Simulation summary

1. rhombohedral Ni2O6SbTl (R3): r²SCAN+U calculated Eg^dir 1.15 eV
2. ScOsO4 (P2/c): HSE06 hybrid DFT calculated Eg^dir 2.45 eV
3. triclinic C5H18B9N (P-1): HSE06 hybrid DFT calculated Eg^dir 3.69 eV, calculated Eg (with SOC) 3.69 eV
4. monoclinic AsK3S11Ta2 (Cc): HSE06 hybrid DFT calculated Eg^dir 2.86 eV, calculated Eg (with SOC) 2.76 eV, calculated lowest direct bandgap including spin-orbit interaction 2.83 eV; vs observed: optical gap 2.21 eV (powder, electronic absorption spectroscopy)
5. InS (C2/m): HSE06 hybrid DFT calculated Eg^dir 2.46 eV, calculated Eg (with SOC) 2.23 eV; vs observed: InS (Pnnm): smallest direct gap 2.45 eV (single crystal, 290 K, electroreflectance); InS (orthorhombic, Pnnm): band gap 1.9 eV
6. orthorhombic magnesium zinc sulfide MgZn2S3 (Cmc2_1): HSE06 hybrid DFT calculated Eg^dir 3.83 eV, calculated Eg (with SOC) 3.81 eV
7. Cd2SnSiP4 (I-4): HSE06 hybrid DFT calculated Eg^dir 1.96 eV, calculated Eg (with SOC) 1.95 eV, calculated lowest direct bandgap including spin-orbit interaction 1.95 eV
8. Rb2HfH6 (Ama2): r2SCAN meta-GGA calculated Eg^dir 3.41 eV, calculated Eg (with SOC) 3.40 eV
9. orthorhombic inverse perovskite OSiSr3: HSE06 hybrid DFT calculated Eg^dir 0.70 eV; vs observed: optical gap 0.84 eV (from a Tauc plot for a direct gap, at room temperature, by diffuse reflectance, on a pressed powder)
10. monoclinic AuN5O14 (P2_1/c): HSE06 hybrid DFT calculated Eg^dir 3.79 eV, calculated Eg (with SOC) 3.80 eV, calculated lowest direct bandgap including spin-orbit interaction 3.82 eV
11. Np2ClF5 (Immm): HSE06 hybrid DFT calculated Eg^dir 3.90 eV
12. NaMg2IO6 (Pnnm): HSE06 hybrid DFT calculated Eg^dir 4.47 eV, calculated Eg (with SOC) 4.48 eV, calculated lowest direct bandgap including spin-orbit interaction 4.48 eV
13. orthorhombic barium molybdenum oxide Ba29MoO32 (Cmmm): HSE06 hybrid DFT calculated Eg^dir 3.08 eV
14. AgCo(SeO3)2 (R3): r²SCAN+U calculated Eg^dir 2.02 eV
15. triclinic Br6CsHOs (P-1): HSE06 hybrid DFT calculated Eg^dir 1.43 eV
16. HfZr2N4 (Cmcm): HSE06 hybrid DFT calculated Eg^dir 0.99 eV, calculated Eg (with SOC) 0.75 eV, D_calc 8.21 g/cc, energy relative to the most stable decomposition products 55 meV per atom